formula, space group, case, functional, remark, result, expt.
YMg2ZrAu4, "P4/mmm, no. 123", -, r²SCAN, -, states at the Fermi level per eV per atom of its element (Y 4d) 0.93; states at the Fermi level per eV per atom of its element (Zr 4d) 1.40; states at the Fermi level per eV per atom of its element (Au 5d) 0.10, -
CaYCuSeS2, "Cmcm, no. 63", -, r²SCAN, -, strongest infrared line 213 cm-1; strongest infrared line's intensity 785 km/mol; total infrared intensity 2285 km/mol; highest polar longitudinal frequency 322 cm-1, -
LaMgAg4Zn2, R-3m, -, r²SCAN, "metallic, and in good metals electrons carry most of the heat", bulk over shear modulus 3.58; longitudinal sound speed 3.60 km/s; transverse sound speed 1.62 km/s; mean sound speed 1.83 km/s; Debye temperature 201 K; minimum lattice thermal conductivity 0.52 W/(m K), -
Sr2NiP2, "C2/m, no. 12", -, r²SCAN, -, bulk modulus 65 GPa, -
hexagonal Ta4AlC3(0001)/orthorhombic Cu3Sn(100), -, -, r²SCAN+rVV10, -, work of separation 3.70 J/m²; shortest distance across 2.59 Å; contact potential 0.172 eV, -
SrMg2WN4, "Pmn21, no. 31", at 600 K, r²SCAN, -, frequency below which heat is carried (50%) 52 cm-1; frequency below which heat is carried (90%) 164 cm-1, -
BaLaAgO4, "I4mm, no. 107", -, OFR2, -, energy of formation -2.12 eV per atom, -
NiAlGe, "F-43m, no. 216", at 16 GPa, r²SCAN, -, lowest optical phonon at the zone centre (negative if imaginary) 256.9 cm⁻¹, -
Al6Am4O12Se, "I-43m, no. 217", -, r²SCAN, -, "sizes of spin moments (with spin-orbit coupling, Am) 5.94 μB", -
Cu6OF11, "P1, no. 1", -, HSE, -, theoretical band gap 1.98 eV, -
CaMg8Ir4, "I4/mmm, no. 139", -, r²SCAN, -, width of hyperbolic range 0.00 eV; mean interband ε2 from 800 to 2500 nm 30, -
Ti2Nb3N6, P63/mcm, -, r²SCAN, -, density 6.48 g/cm³; cohesive energy 6.74 eV/atom; states at Fermi level 0.282 per eV per atom, -
tetragonal iron platinum (101)/orthorhombic Te2SO7(110), -, -, r²SCAN+rVV10, -, shortest distance across 1.84 Å; interface dipole -0.97 eV, -
Hf2PtAl2, "P4/mbm, no. 127", "neutral platinum interstitial, 40-atom cell", LAK, -, density of states within about 0.4 eV of the Fermi level 0.282 states/eV per atom, -
Ca2Mg6Zn3, "P-62m, no. 189", -, r²SCAN, -, volume 24.2 Å³ per atom, -
BaGeP2, "C2/c, no. 15", -, HSE, -, theoretical band gap 1.43 eV, -
Mg5ScS6, "C2/m, no. 12", -, r²SCAN, -, states at the Fermi level 0.097 per eV per atom, -
ScMn2, Cmcm, -, r²SCAN, -, largest atomic moment 3.37 μB; magnetisation 0.01 T; size of the spin polarisation at Fermi level 25 %, -
MgTi2O4, P1, -, r²SCAN, -, Curie Weiss temperature 165 K, -
CaSc2Se4, "P2/m, no. 10", -, r²SCAN + SOC, "The undoped crystal's own electrons and holes change the coefficient by 10 μV/K or more up to 10¹⁸ per cm³ at 900 K, and the second set's often at heavier doping and lower temperature too. Those values hang on the gap, and on giving electrons and holes the same relaxation time. r2SCAN usually makes a gap too narrow. HSE06 gives these bands a gap of 1.42 eV", "undoped Seebeck coefficient (best conducting, 600 K) -215 μV/K; undoped Seebeck coefficient (best conducting, 900 K) -179 μV/K; undoped Seebeck coefficient (second, 600 K) 121 μV/K; undoped Seebeck coefficient (second, 900 K) 24 μV/K; undoped Seebeck coefficient (third, 600 K) 25 μV/K; undoped Seebeck coefficient (third, 900 K) -55 μV/K", -
Al2Si2O7/4H-SiC, -, -, r²SCAN with hybrid band edges, a learned potential made the glass, hole barrier 3.545 eV, -
Rb3Dy3TeS8, R-3m, -, r²SCAN+rVV10, -, electron density of states mass 1.2 m_e; effective density of conduction states at 300 K 3.4e+19 per cm³; distance to the next conduction band 0.62 eV; hole mass 1.2 m_e; hole density of states mass 5.2 m_e; effective density of valence states at 300 K 3e+20 per cm³, -
Ni2Cu3Al3, "P-62m, no. 189", -, EAM (force field), -, bulk modulus 89 GPa, -
SrMoSiO5, "C2/c, no. 15", -, r²SCAN+U and PBEsol+U, -, electronic permittivity 6.28; ionic permittivity 11.4; refractive index 2.51; birefringence 1.364; reflectance below the gap 0.184; electronic polarisability 15.6 Å³ per formula unit, -
Rb2Cr2TiSe6, C2/m, -, r²SCAN+rVV10, -, mean spins with what they induce (Cr) 3 μB, -
Ba2InSbTe5, Cmc21, -, r²SCAN+rVV10, -, bulk modulus 33 GPa, -
ZnMnGa4Se8, "C2, no. 5", -, r²SCAN+rVV10, -, mean on site force constant (Zn) 95 N/m; mean on site force constant (Mn) 110 N/m; mean on site force constant (Ga) 158 N/m; mean on site force constant (Se) 134 N/m, -
yttrium monoaluminate (YAlO3), "Cmcm, no. 63", -, r²SCAN, has imaginary modes, electronic permittivity 3.31; refractive index 1.82; birefringence 0.006; reflectance below the gap 0.084; electronic polarisability 6.64 Å³ per formula unit; highest polar longitudinal frequency 943 cm-1, "YAlO3 (Pnma): refractive index 1.96, size of the birefringence 0.017 (single crystal, at 589 nm); YAlO3 (orthorhombic distorted perovskite (Pbnm), Pnma): electronic permittivity 3.625 (single crystal, along b, 300 K, spectroscopic ellipsometry)"
(101)-oriented Sc4SbTe3 surface, "I4/mmm, no. 139", "terminated by a half layer of ScTe, with ScTe and ScSb beneath", r²SCAN+rVV10, -, outer atoms move out from slab middle (Sc) -0.40 Å; outer atoms move out from slab middle (Te) 0.17 Å, -
Tl2AgCuCl5, Cmc21, -, r²SCAN, -, mean field temperature 135 K; Curie Weiss temperature 133 K; magnon bandwidth 249 meV, -
beta-TaNO, -, at 10 GPa, r²SCAN, doubtful, hole mass (harmonic mean over directions) 1.293 m_e, -
Bi2ZnVO6, "P4mm, no. 99", -, r²SCAN+U shifted to the HSE06 gap, -, refractive index at long wavelengths 2.32; electronic permittivity 5.36; refractive index at 589 nm 2.41; birefringence at long wavelengths 0.074; birefringence at 589 nm 0.096; onset of direct absorption at 1 per μm 3.34 eV, -